Calculations on RbIn5Te8 (space group I-4m2) with r2SCAN+rVV10 yield a formation energy of -0.53 eV per atom.

With HSE06, we obtain for Al3P2As (space group P6_3mc) (cell parameters taken from Ga3P2As) a calculated band gap of 2.38 eV.

Calculations on SrPbZnO2ICl (space group Cm) with MGGAC yield a mean electron effective mass of 1.00 electron masses.

With PBEsol+DMFT, we obtain for MgPdO3 (space group P6_3/mmc) a largest lasting moment of a d shell in the paramagnet of 0.000 μB and a largest instantaneous moment of a d shell of 1.099 μB.

With r2SCAN+rVV10, we obtain for K2Hg3Ge2S8 (space group C2) a spontaneous polarisation of 48.4 μC/cm², a switching barrier upper bound of 254 meV/atom, a polar well depth upper bound of 57.1 meV/atom, an ideal switching field upper bound of 125 MV/cm and a non-polar reference's energy above the crystal of 57.1 meV/atom.

With PBEsol, we obtain for Ti6Cu2RuZn3 (space group Cmmm) a bulk modulus of 145 GPa.

With r2SCAN+U, we obtain for MgSnVF6 (space group P-31c) an effective density of valence states at 300 K of 8.3e+20 per cm³, a distance to the next valence band of its spin of 0.00 eV and a distance to the valence top of the other spin of 2.45 eV.

With r2SCAN+U, we obtain for MnSnO3 (space group C2/c) a formation energy of -1.91 eV per atom.

With r2SCAN+U, we obtain for AcCr(PO4)2 (space group P-3) a site moments (Cr) of 2.43 μB.

Calculations on CaScSb2 (space group I4/mmm) with r2SCAN yield a formation energy of -0.85 eV per atom.

With r2SCAN+rVV10, we obtain for α-GeTe a bulk modulus of 37 GPa. In experiments on it, the bulk modulus is 38.7 GPa (rhombohedral, ceramic, 300 K, derived from ultrasonic sound velocities).

Calculations on InSn (space group P4/mmm) (at 3 GPa) with PBEsol yield a change in volume of -5.133 %.